diamond (C); PET-OMat-S (machine-learned potential); mean lattice thermal conductivity at 300 K 2163 W/(m K); mean lattice thermal conductivity at 300 K with a single isotope of each element 3047 W/(m K); vs observed: thermal conductivity 19.5 W/(cm K), or 1950 W/(m K) (diamond, polycrystal, 298 K, CVD, 0.5 mm thick, 30 um grains, steady-state heat flow)
SrU$_{2}$S$_{4}$ (I$\bar{4}$2d); PBE; density 7.54 g/cm³; energy above competing phases 108 meV/atom; cohesive energy 5.34 eV/atom; states at Fermi level 0.98 per eV per atom
HfTiO4 (I41/amd); PBEsol; lowest optical phonon at the zone centre (negative if imaginary) 106.3 cm⁻¹; mean lattice thermal conductivity at 300 K 2.276 W/(m K); lattice thermal conductivity across the c axis at 300 K 2.085 W/(m K); lattice thermal conductivity along the c axis at 300 K 2.659 W/(m K); mean lattice thermal conductivity at 300 K with a single isotope of each element 2.279 W/(m K)
PtPBr (P3m1), 2D sheet, 1L; optB88-vdW (remark: doubtful: it includes the strain energy of another functional's geometry); cleavage energy 0.3 J/m²
RePt$_{2}$Au$_{2}$ (P$\bar{3}$m1); r2SCAN; formation energy 0.0 eV per atom
LaBiFe$_{2}$O$_{6}$ (R3); TPSS; calculated smallest direct gap 0.524 eV; vs observed: LaBiFe2O6 (orthorhombic perovskite, Pnma): band gap 2.17 eV (ceramic, UV-Vis-NIR diffuse reflectance)
Sr$_{2}$NbO$_{3}$N (Cc); HSE06; calculated least direct gap 3.03 eV
AlB2-type YB$_{2}$, -3.6% biaxial strain in (0001), no Poisson relaxation; PBEsol; mean distance to the nearest neighbour 2.095 Å; shortest distance from Y to its first shell of neighbours 2.641 Å; longest distance from Y to its first shell of neighbours 2.641 Å
Na$_{5}$ScO$_{4}$ (Pmmn); r2SCAN; density 2.50 g/cm³; energy above competing phases 26 meV/atom; cohesive energy 4.11 eV/atom
ordered Sn$_{0.25}$Si$_{0.75}$ (R$\bar{3}$m), at the lattice parameters of GeSi$_{3}$; PBE; calculated band gap 0.0 eV
LiTbS2 (R-3m); HSE06 (remark: 4f levels left out); calculated least direct gap 3.76 eV
orthorhombic perovskite HoTiO$_{3}$; r2SCAN; formation energy -3.6 eV per atom
NbO(PO$_{4}$) (P4/n); Boltzmann equation in r2SCAN; share of the lattice thermal conductivity that is tunnelling between modes at 600 K by the Boltzmann equation in r2SCAN 9 %; mean lattice thermal conductivity in r2SCAN at 600 K 4.7 W/(m K); ratio of the best direction's lattice thermal conductivity to the worst's at 600 K by the Boltzmann equation in r2SCAN 1.51; lattice thermal conductivity in its worst direction at 600 K by the Boltzmann equation in r2SCAN 3.52 W/(m K); mean width of the phonons, as a share of their frequency, at 600 K by the Boltzmann equation in r2SCAN 3.2 %
Bi$_{2}$O$_{2}$S (Pnnm); HSE06; calculated least direct gap 2.04 eV
SrCa2SnO (P4/mmm); r2SCAN; shear modulus 46.1 GPa; Young's modulus 109 GPa
Si2P2O (Cmc21); PET-MAD-S 1.6 (machine-learned potential); shear modulus (Hill average) 40.74 GPa; Young's modulus (Hill average) 90.30 GPa; Poisson's ratio (Hill average) 0.108; longitudinal speed of sound in a polycrystal 6.215 km/s; transverse speed of sound in a polycrystal 4.119 km/s; elastic Debye temperature 506.8 K
KSn$_{2}$I$_{5}$ (I4/mcm); r2SCAN+rVV10; density 5.01 g/cm³; energy above competing phases 4 meV/atom; cohesive energy 2.70 eV/atom
BiCmBr6 (R3); r2SCAN+rVV10; density 5.47 g/cm³; energy above competing phases 25 meV/atom; cohesive energy 3.36 eV/atom
CaCl$_{2}$F$_{8}$ (P4/mcc); PBE0; magnetic moment 0.0 μB per atom
Ba$_{2}$TiSnO$_{6}$ (Fm$\bar{3}$m), temperature: 600, bands: hse06, carriers: electrons, doping: 21; strained cells' levels (r2SCAN, without spin-orbit coupling); electrons' deformation potential 2.6 eV
LaMnAsH (P4/nmm); r2SCAN (remark: the magnetic order is undecided); largest atomic moment 3.92 μB; magnetisation 0.65 T; size of the spin polarisation at Fermi level 92 %; lead of parallel spins over the best other order 1 meV per magnetic atom
V$_{2}$OsSi (Ama2); r2SCAN; formation energy -0.6 eV per atom
BiSb (P2/m), (1,1) superlattice; PBE; mean distance from Bi to its 3 nearest neighbours 3.063 Å; mean distance from Sb to its 3 nearest neighbours 2.996 Å
BaZnSi (P$\bar{6}$m2); r2SCAN; formation energy -0.5 eV per atom